First-principles data

[r2SCAN+rVV10] Nb2S2IBr (Imm2): theoretical bandgap = 0.3 eV
[DFT-PBEsol] B1 lanthanum monosulphide, +2% (001) biaxial strain, out-of-plane dimension fixed: basal-plane ρλ = 11.71 10⁻¹⁶ Ω m², ρλ along the c-axis = 10.77 10⁻¹⁶ Ω m², strain energy Es = 13.99 meV/atom, average in-plane stress (σxx + σyy)/2 (tensile > 0) = 4.288 GPa
[DD-RSH-CAM with spin-orbit coupling] NaAlTe2 (I-42d): theoretical bandgap = 3.7 eV
[DFT-r2SCAN] sphalerite (zinc monosulfide), uniaxial strain ∥ [110]: +2%: average volume per atom = 20 Å^3/atom; vs measured: unstrained ZnS (F-43m): volume = 19.78 Å³/atom (diffraction)
[DFT-HSE06] CuP2 (Pca21): theoretical minimum direct energy gap = 1.86 eV, D_calc = 4.22 g/cm³; vs measured: CuP2 (phase not stated): density = 4.2 g/cm³ (monoclinic crystals)
[DFT-r2SCAN] O2 Rb1 Sc1 (R-3m, no. 166): magnetic moment = 0.0 μB/atom
[GW (G0W0@PBE)] F3 Mg3 N1 (Pm-3m, no. 221): theoretical bandgap = 6.4 eV
[r2SCAN+rVV10] Ir1 Te4 Th5 (C2/m, no. 12): magnetic moment = 0.0 μB/atom
[r2SCAN+U+rVV10] NiVO(OH)4·H2O (P1): site magnetic moment (max.) = 1.70 μ_B, volume magnetization μ0M = 0.00 T, energy gain of the FM state over the most stable alternative spin configuration = -7.4 meV per magnetic atom
[DFT-PBEsol] ordered Sc0.5Al0.5N (R3m, no. 160): ΔEf = -1.5 eV per atom
[r2SCAN+D4] HP2O2F3 (P-1): D_calc = 2.13 g/cm³, E_hull (compound itself excluded from the hull) = 77 meV/atom
[DFT-HSE06] KAuTe (Cmcm): theoretical minimum direct energy gap = 2.76 eV